VCoSn (F-43m), on the lattice of NbCoSn / LDA / theoretical band gap E_g: 0.6 eV
Ge, doped with 10^20.3 cm⁻³ Ga, grown at 750 °C / HSE (25% exact exchange in Si, 33% in Ge) / acceptor ionisation energy: 0.00983 eV
GaNbO4 (P2/c) / r²SCAN / mass density: 5.91 g/cm^3 / energy relative to competing phases: -11 meV atom⁻¹ / energy of cohesion: 6.00 eV atom⁻¹
Li6Ni13Si6O32 (C2/m) / r2SCAN+U / enthalpy of formation: -1.9 eV atom⁻¹
MoSeTe, two-dimensional crystal, two layers, parallel, Te over Mo / PBE+D3(BJ) / interlayer binding energy of the bilayer: 0.554 J/m^2
breithauptite (nickel antimonide) (P63/mmc) / GGA-PBEsol / elastic constant C13: 89.38 GPa / elastic constant C33: 203.0 GPa / elastic constant C44: 70.66 GPa / Poisson's ratio from the Hill-averaged bulk and shear moduli: 0.308 / aggregate compressional wave velocity V_P: 4.801 km s⁻¹ / polycrystalline transverse sound velocity: 2.530 km s⁻¹
WSeTe, sheet / GGA-PBEsol / lattice parameter a: 3.377 angstrom / distance between the outermost atomic planes: 3.489 angstrom
rhombohedral aluminum carbide (R-3m), at 15 GPa / GGA-PBEsol / lattice parameter a: 3.255 angstrom / unit cell dimension c: 24.31 angstrom / mass density: 3.214 g/cm^3 / mean nearest-neighbour distance: 1.917 angstrom / minimum first-shell coordination distance d_min of Al: 1.874 angstrom / maximum first-shell bond length around aluminum: 2.112 angstrom; vs measured: Al4C3 (D71, R-3m) at ambient pressure: a = 3.33, c = 24.94 Å, density = 2.95 g/cm³
K3SbSe3S (R3c) / r2SCAN+rVV10 / mass density: 3.43 g/cm^3 / energy relative to competing phases: 1 meV atom⁻¹ / energy of cohesion: 3.13 eV atom⁻¹
rhombohedral LaAlO3 (R-3c) / r²SCAN / pressure coefficient dν/dP of the highest optical mode at Γ: 5.85 cm⁻¹ per GPa / mode Grüneisen parameter of the highest-frequency zone-center phonon: 1.53 / pressure-induced shift rate of the highest-frequency Raman peak: 2.01 cm⁻¹ per GPa / min. mode Gruneisen parameter at Γ (wavenumbers over 50 cm⁻¹): -4.31 / hydrostatic bulk modulus: 201 GPa / highest Γ-point phonon frequency without LO–TO splitting: 767 cm-1
orthorhombic GeS (Pnma), sheet, 4 layers / HSE / CBM depth below vacuum: 3.3 eV; vs measured: GeS (Pnma): surface electron affinity = 4.11 eV (photoemission ionisation energy minus band gap)
Na2Cu4S3 (C2/m) / r²SCAN / mass density: 4.48 g/cm^3 / energy relative to competing phases: 16 meV atom⁻¹ / energy of cohesion: 3.58 eV atom⁻¹; vs measured: density = 4.45 g/cm³ (Ag4K2S3 type, single crystal, directly measured density)
La2Mn2I (P63/mmc) / r²SCAN / mass density: 5.84 g/cm^3 / energy relative to competing phases: -5 meV atom⁻¹ / energy of cohesion: 3.63 eV atom⁻¹ / D(E_F): 0.62 per eV per atom
HoAgPb (P63mc), (10-12) surface / RPBE / E_ads(C) from RPBE: 2.77 eV
AlSb (aluminum antimonide) (F-43m), at 2 GPa / GGA-PBEsol / cell volume per atom: 28 A^3/atom; vs measured: AlSb (F-43m) at ambient pressure: volume = 28.86 Å³/atom (diffraction)
c-boron nitride / PBE+D3(BJ) / cell volume per atom: 6 A^3/atom; vs measured: volume = 5.91 Å³/atom (diffraction)
Pb4AlSb3O13 (R3m) / r2SCAN, averaged at 300 K / ⟨m_h*⟩: 2.70 m0
NaNi2AlO6 (P2/c) / r2SCAN+rVV10 / enthalpy of formation: -1.8 eV atom⁻¹
YbYSn4 (Amm2) / r²SCAN / cell volume per atom: 26 A^3/atom
Chevrel-phase YMo6S8 / r²SCAN / current spin polarization (I_maj − I_min)/(I_maj + I_min): 0.0 % / lowest intraband plasma frequency over all polarization directions: 1.04 eV / largest principal value of the plasma frequency tensor: 2.11 eV / ρλ: 47.1 10⁻¹⁶ Ω m² / ρ × λ (best axis): 23.2 10⁻¹⁶ Ω m² / ρ × λ (worst-case axis): 97.7 10⁻¹⁶ Ω m²
Te3Cl2 (C2221) / r2SCAN+D4 / enthalpy of formation: -0.4 eV atom⁻¹; vs measured: Te3Cl2 (P21/c): formation enthalpy = -154 kJ/mol, or -0.319 eV/atom (298 K, e.m.f. of galvanic cells)
Ta2NbBr7 (I4/mmm) / r2SCAN+D4 / cell volume per atom: 29 A^3/atom
ThTa4C5 (R-3m), no spin / r²SCAN / enthalpy of formation: -0.6 eV atom⁻¹
InGaS2, sheet, two layers, parallel, S over S / PBEsol+D3(BJ) / theoretical E_g^dir: 1.540 eV
SrBa2F6 (P-3m1) / revPBE+D3(BJ) (remark: doubtful) / hole effective mass (harmonic mean over directions): 5.234 m0
cubic cobalt diselenide (Pa-3) / GGA-PBE / density of states N(E) averaged over approximately E_F ± 0.4 eV: 0.754 states/eV per atom
Cs2CrI4 (Cmce) / r2SCAN+rVV10 fit to orders, Monte Carlo / Curie temperature from energy mapping: 285 K
B2PN (P-4m2) / rSCAN / formation energy referenced to the F-43m phases of BP and BN: 570.2 meV atom⁻¹
Ba8Mn13Pd3O40 (P-1) / r2SCAN+U / mass density: 5.50 g/cm^3
RbFeF4 (rubidium tetrafluoroferrate(III)) (Pbcm) / r2SCAN+rVV10 / largest atomic magnetic moment: 3.92 μ_B / μ_0M: 0.00 T / E(lowest non-FM order) − E(FM): -105 meV per magnetic atom
ordered Zr0.25Ti0.75N (Pm-3m) / GGA-PBE / enthalpy of formation: -1.7 eV atom⁻¹
WSTe (P-3m1), two-dimensional crystal, 1 layer / PBE+D3(BJ) / cleavage energy: 0.6 J/m^2